formula & space group & system & lab value & functional & calculated band gap [eV] \\
\hline
InGaSbCl & P3m1 & at 2 GPa & - & vdW-DF-C09 & 0.00 \\
Ba2 O5 Pb1 Ti1 & P4mm, No. 99 & - & - & r²SCANh & 2.44 \\
stannite-type Cu₂FeSnSe₄ & - & - & Cu2FeSnSe4 (stannite, I-42m): optical gap = 1.18 eV (approximate, film grown at 400 C, UV-visible spectrophotometry) & r2SCAN & 0.32 \\
Al1 N2 Sc1 & R3̄m, No. 166 & -1.6% (0001) biaxial strain & - & PBEsol & 0.69 \\
antifluorite Li₂Se & - & +0.5% (001) biaxial strain & - & LDA+SOC & 2.63 \\
B1 C4 S1 Si4 & P3m1, No. 156 & - & - & HSE06 & 2.69 \\
Ag1 Al5 S8 & F4̄3m, No. 216 & - & - & PBEsol & 1.35 \\
alpha-Li₂O & - & under an applied pressure of 3 GPa & Li2O (Fm-3m) at ambient pressure: optical gap = 6.6 eV (optical absorption) & GLLB-SC & 9.30 \\
NaMgAs & P4/nmm & - & - & HSE06@PBE & 1.74 \\
H3 K1 Si1 & Pnma, No. 62 & - & - & r²SCAN+rVV10 & 2.21 \\
K1 Sb1 Sn3 Te5 & R3̄m, No. 166 & - & - & HSE06 & 0.38 \\
Ga1 Lu1 S1 Se1 & R3m, No. 160 & - & - & HSE06 & 1.41 \\
Cs2 Pt1 Sb2 & Cmcm, No. 63 & - & - & HSEsol & 0.00 \\
RbTaB6O12 & R-3 & - & - & HSE06 & 6.54 \\
C3 Lu2 N6 & P6/mmm, No. 191 & - & - & HSE06 & 3.93 \\
spinel MgIn2O4 & Fd-3m & - & - & r²SCAN+D4 & 2.64 \\
Cd1 O6 Sn1 Te1 & P312, No. 149 & - & - & DD-r²SCANH with spin-orbit coupling & 4.58 \\
Ga2CS & R3m & -1% uniaxial strain along [0001] & - & PBEsol & 0.82 \\
Bi2 Mo1 O6 & Fmm2, No. 42 & - & Bi2 Mo1 O6 (Pca21): optical gap = 2.66 eV (powder, microspheres, Tauc plot) & HSE06 & 3.51 \\
Ba1 Cu1 O2 & Pmma, No. 51 & - & - & HSE06 & 0.00 \\
Nb3 Rb2 Re3 Te6 & P6̄, No. 174 & - & - & HSE06 & 0.94 \\
Be2 F6 Na1 Rb1 & P2₁, No. 4 & - & - & r2SCAN & 7.54 \\
3R-WS2 & R3m & +1.6% uniaxial strain along [11-20] & unstrained WS2 (3R, R3m): optical gap = 2.07 eV & LDA & 0.82 \\
CdZnTe2 & P-4m2 & - & - & HSE06@PBE & 1.45 \\